First-principles data

r2SCAN+rVV10 gives K3ReO2C4N4 (P-1, #2) a lowest optical phonon frequency of 79 cm⁻¹, a maximum zone-center phonon frequency with LO-TO splitting of 2192 cm⁻¹, a total hyperbolic bandwidth of 203 cm⁻¹ and an ω_min of the polar optical modes of 79 cm⁻¹.
r2SCAN+rVV10 gives SnSb4 (R-3m) a magnetization M of 0.0 μB per atom.
PET-OMat-S (machine-learned potential) gives CsCl-type ZnLa (Pm-3m, #221) an atomic volume of 27 A^3/atom. In experiments on it, the volume is 26.37 Å³/atom (diffraction).
DFT-PBEsol predicts that NaNGeO (R3m, #160) has an average electron effective mass of 0.28 m_e.
DFT-PBEsol gives PtWGe2 (Fm-3m, #225) a softest optical mode frequency at q = 0 (negative if unstable) of 130.7 cm⁻¹, a total EPC strength λ of 0.306 and an electron mean free path λ (300 K) of 12.39 nm.
DFT-PBEsol gives rock salt CaTe (Fm-3m, #225) (under an applied pressure of 6 GPa) an atomic volume of 28 A^3/atom. As measured, CaTe (Fm-3m) at ambient pressure has a volume of 31.93 Å³/atom (diffraction).
PBE0@PBE gives MgO (Fm-3m) (+2% biaxial strain in the (110) plane) a calculated direct band gap of 6.761 eV. Experiment gives unstrained MgO (Fm-3m) a band gap of 8.0 eV (probably optical gap).
DFT-PBE predicts that Zr3V5N4 (Pmm2) has a theoretical density of 6.55 g cm⁻³, an energy above the convex hull of competing phases of 87 meV/atom, an energy of cohesion of 6.61 eV per atom and a DOS at E_F of 0.51 per eV per atom.
r2SCAN+rVV10 gives BaSe7O15 (Pm) a magnetization M of 0.0 μB per atom.
DFT-r2SCAN predicts that Al6Ca2Na (P-3m1, #164) has a theoretical density of 2.33 g cm⁻³, an energy of cohesion of 3.21 eV per atom and a DOS at E_F of 0.497 per eV per atom.
PET-OMAD-S (machine-learned potential) predicts that Au5Nb3 (Im-3m, #229) (remark: doubtful: the cell is unstable against strain in DFT) has an elastic stiffness coefficient c11 of 172.1 GPa, an elastic stiffness coefficient c12 of 191.7 GPa and an elastic stiffness coefficient c44 of 73.56 GPa.
mBJ predicts that OsAl2 (I4/mmm) (+1% biaxial strain in the (110) plane) has a calculated direct band gap of 1.307 eV.